| Crystal | Symmetry | Case | measured | Functional | Calculated band gap Eg [eV] |
|---|---|---|---|---|---|
| antifluorite Be2C | - | +3% equibiaxial strain in (001) | - | PBEsol | 0.61 |
| Ag2HgAl2Se5 | C2 | - | - | HSE06 | 1.67 |
| BaSiB2O6 | P1 | - | - | HSE06 | 7.60 |
| hafnon (HfO4Si) | - | (110) surface plane, film thickness 9.3 Å | bulk HfO4Si (amorphous): band gap 6.0 eV | revPBE | 4.61 |
| orthorhombic AsCFeTa2 | Cmcm, orthorhombic | - | - | r2SCAN | 0.00 |
| trigonal C2SiZr | P3m1, trigonal | uniaxial [11-20] strain of +2.4% | - | PW91 | 1.01 |
| GaN | - | uniaxial [0001] strain of -2% | unstrained GaN (P63mc): band gap 3.45 eV (298 K, direct) | r2SCANh | 3.14 |
| GaP | - | at 1 GPa | GaP (F-43m) at ambient pressure: band gap 2.26 eV (approximate) | PBE | 1.57 |
| Cu2O | Pn-3m | +1.5% uniaxial strain along [001], other dimensions held | unstrained Cu2O (cuprite, Pn-3m): band gap 2.17 eV | PBE | 0.53 |
| B3 BeS | - | - | band gap 5.5 eV | r2SCAN | 3.60 |
| orthorhombic ordered PbS0.75Se0.25 | Cmmm, orthorhombic | -3% equibiaxial strain in (001) | - | HSE06 | 0.48 |
| lonsdaleite Si | - | at 2 GPa | Si (4-layer polytype, P63/mmc) at ambient pressure: band gap 1.2 eV (optical transmission) | GW (G₀W₀@PBE) | 0.86 |